| Formula | Space group | Case | Theory | Remark | Result | experiment |
|---|---|---|---|---|---|---|
| Ag3CrF7 | Cmmm | - | r2SCAN+U | - | magnetization 0.15 T; spin polarization P at the Fermi energy 100 % | - |
| Ca2Pt7 | R-3m | - | r2SCAN | - | formation energy from the elements -0.75 eV/atom | - |
| CaReF6 | R-3 | - | HSEsol | - | magnetic moment 0.38 μ_B/atom | - |
| LaSb3O9 | Cmcm | mobile holes (h⁺) | HSE06 + SOC | - | thermopower S with 1e+18 carriers/cm³ at 900 K 736 μV/K; thermopower S with 1e+19 carriers/cm³ at 900 K 538 μV/K; thermopower S with 1e+20 carriers/cm³ at 900 K 340 μV/K; thermopower S with 1e+21 carriers/cm³ at 900 K 145 μV/K | - |
| TaNbFe | Fmmm | - | HSE06 | doubtful: the average over energy may be far from the value at the Fermi level itself, and can even change the other way | density of electronic states g(E) within roughly 0.4 eV on either side of the Fermi level 0.705 states/eV per atom | - |
| Ag5TeO5 | C2/m | - | r2SCAN | - | interband part of Im ε(ω) at a photon energy of 3 eV 2.7; interband part of Im ε(ω) at a photon energy of 5 eV 4.4 | - |
| Sr3Se2S | Immm | mobile holes (h⁺) | r2SCAN + SOC | - | (S²σ/τ)_max at T = 600 K subject to abs(S) ≥ 100 μV/K 19 ×10¹⁰ W/(m K² s) | - |
| 1:2 ordered perovskite barium nickel niobate | - | -0.75% [11-20] uniaxial strain | r2SCAN | - | magnetic moment 0.13 μ_B/atom | unstrained Ba3NiNb2O9 (P-3m1): saturation moment per atom 0.1467 μB (polycrystal, in a saturating field, 1.4 K, high-field DC magnetization) |